Computed values

Formula, Space group, Case, Functional, Remark, Result, expt.
monoclinic Na3YBi2Se6, "C2/m, monoclinic", -, r²SCAN+rVV10, -, "electron effective mass mn* (density of states) 1.2 mₑ; 300 K effective density of conduction-band states NC 3.2e+19 cm⁻³; splitting between the lowest and second-lowest conduction bands 0.69 eV; mh* 0.58 mₑ; m*_DOS,h 1.0 mₑ; hole effective density of states (Nv) at room temperature 2.6e+19 cm⁻³", -
orthorhombic GdYRu2Pd2, "Pmma, orthorhombic", "superlattice, 2/2 stacking", PBEsol, -, mean atomic volume 17.7 Å^3/atom, -
monoclinic Ru3Ir7, "C2/m, monoclinic", -, r2SCAN, -, net magnetic moment μ 0.00 μB per atom, -
trigonal ordered AgIn0.5Ga0.5O2, "P-3m1, trigonal", calculated at 600 K, r2SCAN, -, 50% thermal conductivity accumulation frequency 77 1/cm; 90% thermal conductivity accumulation frequency 207 1/cm, -
La2Ti2O7, -, "thin film exposing the (110) face, thickness: approx. 12 Å, indexing: ordered cell", HISS, -, electron affinity 1.49 eV, -
K3Sr(BO3)2, P-3m1, -, r2SCAN, -, magnitude of the B quadrupole coupling constant 2.64 MHz; max. NQR freq. (B) 1.32 MHz; electric field gradient Vzz at O 2.09 ×10²¹ V/m²; η of the EFG at O 0.75; magnitude of the O quadrupole coupling constant 1.29 MHz; max. NQR freq. (O) 0.357 MHz, -
tetragonal Tl2NbOF5(100), "I4mm, tetragonal", -, "HSE06, as a correction to r²SCAN+rVV10", the crystal distorts in a learned potential, HSE06 ionization potential of the most stable surface 8.53 eV; surface electron affinity χ calculated with HSE06 2.88 eV, -
BaCaGe, P4/nmm, -, r2SCAN, -, "hydrostatic pressure coefficient of the energy gap -73.6 meV/GPa; theoretical ∂Eg/∂(ln V) 2.30 eV; theoretical direct band gap deformation potential ∂Eg,dir/∂ln V 2.30 eV; B 31.3 GPa", -
tetragonal Ba2Pt3AgSb4, "P-4m2, tetragonal", -, r²SCAN+rVV10, -, plasma frequency 3.86 eV; root mean square (RMS) electron velocity on the Fermi surface 5.20 ×10⁵ m/s; ρ0λ product 20.2 ×10⁻¹⁶ Ω m²; minimum plasma energy ħω_p 2.64 eV; largest intraband plasma frequency 4.34 eV; ρλ product along the best axis 16.1 ×10⁻¹⁶ Ω m², -
NaSnF5, C2/c, -, r2SCAN, -, hole effective mass mh* at 11° from the (100) normal 6.6 mₑ; hole eff. mass (b direction) 11 mₑ; hole mass 11° off the c-axis 35 mₑ, -
MgCd4SSe4, R3m, -, r2SCAN, -, frequency of the lowest Γ-point optical mode (negative values denote imaginary frequencies) 25.04 1/cm, -
ScGeS, P4/nmm, -, HISS, -, theoretical bandgap 0.00 eV, -
NiSi2 on SiGe(110), -, -, r2SCAN, -, interfacial energy γ 0.98 J/m², -
Cs2NaTbF6, Fm-3m, -, r²SCAN shifted to the HSE06 gap, -, direct absorption onset at α = 10 μm⁻¹ 10.13 eV; absorption coefficient at 589 nm from direct transitions 0.00 per μm; theoretical maximum power conversion efficiency of a 0.5 μm thick solar cell from direct absorption 0.0 %, -
orthorhombic LaGdO3, "Pnma, orthorhombic", -, r2SCAN, -, axial strain εa (%) at a volume strain of 1% 0.23; relative change in lattice constant b (%) for a volume expansion of 1% 0.51; percent expansion of the c axis for 1% volume expansion 0.26, -
monoclinic Au2(Se2O5)(SeO3)2, "C2/c, monoclinic", Li interstitial defect (Li(i)), DD-RSH-CAM, further charges may be stable, transition level ε(0/+) measured from the VBM 2.51 eV; transition level ε(0/+) measured down from the CBM 1.72 eV, -
alpha-quartz BeF2, "P3_121, trigonal", -, r2SCAN, -, mean atomic volume 10.8 Å^3/atom, "volume = 11.21 Å³/atom (100 K, diffraction)"
tetragonal Pd2AgZn, "P4/mmm, tetragonal", -, r2SCAN, -, transition temperature Tc calculated with μ* set to 0.10 0.00 K; transition temperature Tc calculated with μ* set to 0.16 0.00 K, -
Y5Bi4S, R-3m, -, PBEsol, -, bulk modulus B 65 GPa, -
tetragonal KFeO2, "I-42d, tetragonal", -, r²SCAN+U, -, formation enthalpy -1.80 eV/atom, "KFeO2 (Pbca): formation enthalpy = -691 kJ/mol (298 K, thermochemical tables)"
Fe2SbCl8, C2/m, -, r²SCAN+U+rVV10 shifted to the HSE06 gap, -, static refractive index n(0) 3.26; electronic dielectric constant 10.6; RI at 589 nm 1.96; long-wavelength birefringence 2.849; optical anisotropy Δn (589 nm) 0.499; direct absorption onset at α = 1 μm⁻¹ 0.45 eV, -
ZrCoP, Pnma, -, r2SCAN, -, bulk modulus B 206 GPa, -
monoclinic ordered Cs0.4Rb0.6Cl, "C2/m, monoclinic", -, r²SCAN+rVV10, -, electron effective mass me* along the b direction 0.43 mₑ; me* (5° from [100]) 0.49 mₑ; conduction-band effective mass at 5° from the normal to the (001) plane 0.50 mₑ, -
monoclinic Fr2SnPoS2, "C2/m, monoclinic", -, r²SCAN+rVV10, -, average net Bader charge per Fr atom 0.80 e; average net Bader charge per Sn atom 1.24 e; average net Bader charge per Po atom -0.69 e; average net Bader charge per S atom -1.07 e, -
monoclinic TiPd2Au4, "C2/m, monoclinic", -, r2SCAN, -, elastic stiffness constant C44 71.1 GPa; elastic stiffness constant C55 44.5 GPa; elastic stiffness constant C66 80.6 GPa; elastic stiffness constant C15 -5.4 GPa; elastic stiffness constant C25 -0.2 GPa; elastic stiffness constant C35 7.1 GPa, -
stannite Cu2ZnSiTe4, I-42m, -, HSE06 + spin-orbit coupling, -, "thermopower S (undoped, T = 600 K) -201 uV/K; thermopower S (undoped, T = 900 K) -136 uV/K", -
tetragonal Ca2MgPt4Ge3, "P-4m2, tetragonal", -1% (110) biaxial strain, HISS, -, theoretical bandgap 0.00 eV, -
TiTaNb2Mo, P21/m, -, r2SCAN, -, N(EF) 1.04 per eV per atom, -
monoclinic ordered Sn0.5Ge0.5(100), "P2_1, monoclinic", 12.6-Å-thick slab passivated with hydrogen, PBEsol+D3(BJ), -, theoretical bandgap 0.61 eV, -
tetragonal Pd7InGe2, "I4/mmm, tetragonal", -, r2SCAN, -, average net Bader charge per Pd atom -0.26 e; average net Bader charge per In atom 0.82 e; average net Bader charge per Ge atom 0.51 e, -
rhombohedral CaSnO3, "R3c, rhombohedral", -, r2SCAN, -, density ρ 5.43 g/cm³; cohesive energy 5.25 eV/atom, "CaSnO3 (perovskite type, Pnma): density = 5.572 g/cm³ (X-ray cell volume)"
orthorhombic BaPdScSe3, "Pnma, orthorhombic", -, r²SCAN+rVV10, -, N(EF) 0.30 per eV per atom, -